DFT results

compound & space group & system & method & volume per atom [Å3/atom] & experiment \\
\hline
Ga2AlInAs2BiSb & Pm & - & PET-MAD-S 1.6 (machine-learned potential) & 27.9 & - \\
Na2SrSbH & I4/mcm & - & r2SCAN+rVV10 & 23.9 & - \\
B19 MoPt & - & (010)-plane biaxial strain: +1.5% & r2SCAN & 15.5 & - \\
omega-titanium & - & under an applied pressure of 6 GPa & GFN1-xTB (tight binding) & 17.5 & Ti (P63/mmc) at ambient pressure: volume 17.64 Å³/atom (diffraction) \\
CsCl-type ScIr & - & - & LAK & 17.1 & volume 16.48 Å³/atom (diffraction) \\
fluorite-type CuAl2 & Fm-3m & - & PET-OMAD-S (machine-learned potential) & 15.7 & CuAl2 (I4/mcm): volume 14.96 Å³/atom (diffraction) \\
elpasolite Rb2KGaF6 & Fm-3m & - & r2SCAN & 17.0 & - \\
AlB2-type zirconium diboride & - & - & PBEsol & 10.1 & volume 10.18 Å³/atom (diffraction) \\
B2SeS & P2/m & - & r2SCAN+rVV10 & 15.2 & - \\
Zr4SBr2 & R3m & - & r2SCAN & 23.6 & - \\
Au2BrCl & I41md & - & r2SCAN+rVV10 & 25.8 & - \\
Cs2LiInH6 & R-3m & - & r2SCAN & 16.7 & - \\
CaLaFeO4 & P4/nmm & - & r2SCAN+U & 13.1 & - \\
Hf3TiN4 & P-6m2 & - & r2SCAN & 11.1 & - \\
Cs2NaCrF5 & I4/mmm & - & r2SCAN+U+rVV10 & 18.0 & - \\
NaLi4 & I4/mmm & - & LDA & 21.8 & - \\
LiGa2VN4 & I-42m & - & PBEsol & 11.1 & - \\
PdCu4Ga2 & R-3m & - & PBEsol & 12.7 & - \\
Be5Al & F-43m & - & PBE & 9.3 & - \\
LiFe2F5 & Fddd & - & r2SCAN+U & 13.6 & - \\
NaTaTeS & R3m & - & r2SCAN & 21.1 & - \\
NaBrO2 & C2/c & - & r2SCAN & 15.5 & - \\
Ta5As4 & I4/m & - & PBE & 18.7 & volume 18.29 Å³/atom (diffraction) \\
CdBeBr4 & P-42c & - & HSE06 & 31.9 & - \\